First-principles data

We ran r2SCAN meta-GGA on monoclinic Nb2TaTi8 [C2/m, monoclinic] and found that its log-log slope of magnetic moment versus volume is 3.71.

When tetragonal AlFeCa2AsO3 [P4/nmm, tetragonal] is calculated with r2SCAN meta-GGA, the log-log slope of magnetic moment versus volume is 0.82 and the bulk modulus (K) is 108 GPa.

We ran r2SCAN meta-GGA on ScFeSi2 [Pbam] and found that its log-log slope of magnetic moment versus volume is 3.09 and its bulk modulus (K) is 123 GPa.

When Co8Ni [I4/mmm] is calculated with r2SCAN meta-GGA, the log-log slope of magnetic moment versus volume is 0.49 and the bulk modulus (K) is 202 GPa.

When orthorhombic La2Si3 [Cmcm, orthorhombic] is calculated with r2SCAN meta-GGA, the log-log slope of magnetic moment versus volume is -5.71 and the bulk modulus (K) is 79.1 GPa.

We ran r2SCAN meta-GGA on tetragonal SnPt6Fe [P4/mmm, tetragonal] and found that its log-log slope of magnetic moment versus volume is 0.25 and its bulk modulus (K) is 233 GPa.

When MnP-type iron monoarsenide is calculated with r2SCAN meta-GGA, the log-log slope of magnetic moment versus volume is 2.16 and the bulk modulus (K) is 92.8 GPa. Measurements on FeAs (Pnma) find a bulk modulus of 113.5 GPa (orthorhombic MnP-type, powder, 300 K, x-ray diffraction in diamond anvil cell).

When rhombohedral chromium diboride [R-3m, rhombohedral] is calculated with r2SCAN meta-GGA, the log-log slope of magnetic moment versus volume is 16.3 and the bulk modulus (K) is 278 GPa. In the lab, CrB2 (P6/mmm) shows a bulk modulus of 230 GPa (powder, high-pressure X-ray diffraction).

We ran r2SCAN meta-GGA on Fe2CoAl4 [I4/mmm] and found that its log-log slope of magnetic moment versus volume is 2.21 and its bulk modulus (K) is 112 GPa.

We ran r2SCAN meta-GGA on monoclinic Ru2BaO8 [C2/m, monoclinic] and found that its log-log slope of magnetic moment versus volume is 0.02 and its bulk modulus (K) is 28.8 GPa.

We ran r2SCAN meta-GGA on rhombohedral Ag2Pd4Fe [R-3m, rhombohedral] and found that its log-log slope of magnetic moment versus volume is 0.38 and its bulk modulus (K) is 152 GPa.

When monoclinic RhCo2 [Cm, monoclinic] is calculated with r2SCAN meta-GGA, the log-log slope of magnetic moment versus volume is 0.67 and the bulk modulus (K) is 225 GPa.

When Ti2VPdN [P4/mmm] is calculated with r2SCAN meta-GGA, the log-log slope of magnetic moment versus volume is 1.36 and the bulk modulus (K) is 197 GPa.

We ran r2SCAN meta-GGA on tetragonal PdFeSc2C [P4/mmm, tetragonal] and found that its log-log slope of magnetic moment versus volume is 1.23 and its bulk modulus (K) is 126 GPa.

When orthorhombic YbCeSe3 [Cmcm, orthorhombic] is calculated with r2SCAN+rVV10, the log-log slope of magnetic moment versus volume is 0.55 and the bulk modulus (K) is 65.7 GPa.

When cubic AlRuCoMn [F-43m, cubic] is calculated with r2SCAN meta-GGA, the log-log slope of magnetic moment versus volume is 1.10 and the bulk modulus (K) is 180 GPa.

When tetragonal Mn2NdGe2 [I4/mmm, tetragonal] is calculated with r2SCAN meta-GGA (remark: 4f moments left out), the log-log slope of magnetic moment versus volume is 0.60 and the bulk modulus (K) is 82.3 GPa.

When hexagonal AlSc2 [P6_3/mmc, hexagonal] is calculated with r2SCAN meta-GGA, the log-log slope of magnetic moment versus volume is 0.77 and the bulk modulus (K) is 73.2 GPa.

When monoclinic Sr17Ba [C2/m, monoclinic] is calculated with r2SCAN meta-GGA, the log-log slope of magnetic moment versus volume is 0.01.

We ran r2SCAN+U on rhombohedral Fe3NbP6O24 [R3, rhombohedral] and found that its log-log slope of magnetic moment versus volume is 0.39 and its bulk modulus (K) is 36.0 GPa.

We ran r2SCAN meta-GGA on orthorhombic Sn3VNb12 [Pmmm, orthorhombic] and found that its log-log slope of magnetic moment versus volume is 7.50 and its bulk modulus (K) is 171 GPa.

When Fe3Rh4Ir2 [C2/m] is calculated with r2SCAN meta-GGA, the log-log slope of magnetic moment versus volume is 0.76 and the bulk modulus (K) is 242 GPa.

When monoclinic Au2Er7Te2 [C2/m, monoclinic] is calculated with r2SCAN meta-GGA (remark: 4f moments left out), the log-log slope of magnetic moment versus volume is -0.34 and the bulk modulus (K) is 66.4 GPa.

When triclinic V10BaS16 [P-1, triclinic] is calculated with r2SCAN meta-GGA, the log-log slope of magnetic moment versus volume is 0.48 and the bulk modulus (K) is 61.6 GPa.